We ran PBEsol on CoIn2TiO6 [R3] (+0.75% biaxial strain in the (0001) plane) and found that its unit-cell parameter a is 5.325 Å, its cell length c is 13.90 Å, its ρ is 6.310 g cm⁻³, its nearest-neighbor distance averaged over all atoms is 1.991 Å, its shortest bond length from Ti to its first coordination sphere is 1.907 Å and its distance from titanium to the furthest atom in its first coordination sphere is 2.087 Å.

When epsilon-tellurium tetraiodide is calculated with PBE, the unit-cell parameter a is 18.296 Å and the cell length c is 12.258 Å. Experiment gives TeI4 (I41/amd) a = 16.12, c = 11.2 Å (tetragonal, X-ray diffraction).

When substitutional Bi on the Ge site in cubic Sr2ZrGeO6 [Fm-3m, no. 225] (substituted fraction x = 1/4) is calculated with r2SCAN, the unit-cell parameter a is 8.082 Å and the ΔV_atom/V_atom is 6.047 %.

When cubic WCr4Al [F-43m, no. 216] is calculated with r2SCAN, the unit-cell parameter a is 6.720 Å, the ρ is 9.165 g cm⁻³ and the nearest-neighbor distance averaged over all atoms is 2.509 Å.

We ran r2SCAN on hexagonal IrRh [P-6m2, no. 187] and found that its unit-cell parameter a is 2.715 Å, its cell length c is 4.385 Å, its ρ is 17.50 g cm⁻³ and its nearest-neighbor distance averaged over all atoms is 2.695 Å.

We ran BLYP on cesium silver indium chloride double perovskite [Fm-3m, no. 225] and found that its unit-cell parameter a is 10.907 Å. Experimentally, it has a = 10.469 Å (213 K, diffraction).

When TiTaIrNi5 [Pmm2] (-1% biaxial strain in the (010) plane) is calculated with r2SCAN, the unit-cell parameter a is 3.613 Å, the cell parameter along the b axis is 3.747 Å, the cell length c is 7.170 Å, the ρ is 12.22 g cm⁻³, the nearest-neighbor distance averaged over all atoms is 2.524 Å and the shortest bond length from Ir to its first coordination sphere is 2.544 Å.

We ran r2SCAN+D3(BJ) on substitutional Ta on the vanadium site in 2H-vanadium disulfide (substituted fraction x = 1/8) and found that its unit-cell parameter a is 3.194 Å, its cell length c is 12.08 Å, its average distance from the impurity site to the 6 nearest atoms is 2.424 Å and its ΔV_atom/V_atom is 2.110 %.